Computed values

- Ra$_3$Mg$_2$As$_4$ in No. 12: r²SCAN+rVV10 nearest neighbours (As–As) 2.51 Å, nearest neighbours (Mg–As) 2.66 Å, nearest neighbours (Ra–As) 3.35 Å
- ScPd9Al2 in P4/mmm: r²SCAN formation energy -0.69 eV per atom
- LiPr2Se3H in Immm: PBEsol net magnetic moment 0.57 μB per atom
- La$_3$Co$_2$Ge$_3$ in No. 63: r²SCAN volume 22.6 Å³ per atom
- Mn$_4$SnC$_2$As in No. 187: LDA (remark: not the ground state) elastic constant C13 125.8 GPa, elastic constant C33 273.7 GPa, elastic constant C44 79.80 GPa, largest spin moment on one atom 1.653 μB, magnetocrystalline anisotropy (positive for an easy axis) -0.050 meV/atom, magnetocrystalline anisotropy per volume (positive for an easy axis) -0.720 MJ/m³
- LiSr$_2$AgO$_4$ in No. 123, +3% uniaxial strain along [001]: MACE-MPA-0+D3(BJ) (machine-learned potential) lowest optical phonon at the zone centre (negative if imaginary) 82.74 cm⁻¹
- Sr$_2$NiIr$_3$Sb$_4$ in No. 115: r²SCAN unscreened plasma energy of free electrons 3.90 eV, least unscreened plasma energy over polarisations 2.50 eV, lowest plasmon 15.48 eV, plasmonic quality −ε1/ε2 at 633 nm 0.30, sunlight absorbed by an opaque piece 43 %, daylight through a 10 nm film 41 %
- YPt$_2$Zn in No. 62: r²SCAN colour CIELAB (L*) 78, colour CIELAB (a*) 0.00, colour CIELAB (b*) -1, colour CIELAB (C*) 1
- Ca$_2$P$_2$Se$_6$ in No. 14: r²SCAN bulk modulus 34 GPa
- α-Sr2VO4 in I4/mmm, +1.5% biaxial strain in the (001) plane, other dimensions held: r²SCAN theoretical band gap 0.00 eV [expt.: Sr2VO4 (I4/mmm): band gap 0.2 eV (film, optical conductivity)]
- Ga2O3 in Pbcn, -0.5% biaxial strain in the (010) plane: r²SCAN (remark: without LO-TO splitting) highest zone-center phonon frequency 746 cm⁻¹ [expt.: unstrained Ga2O3 (beta, monoclinic, C2/m): highest zone-centre phonon 767.3 cm⁻¹ (293 K, polarized micro-Raman)]
- Lu$_2$Ge$_2$O$_7$ in No. 2, H interstitial (H$_{\mathrm{i}}$), in the growth that favours it most: r²SCAN with HSE06 band edges formation energy with Fermi level at valence band top (charge +1) -2.22 eV, formation energy with Fermi level at valence band top (charge -1) 5.07 eV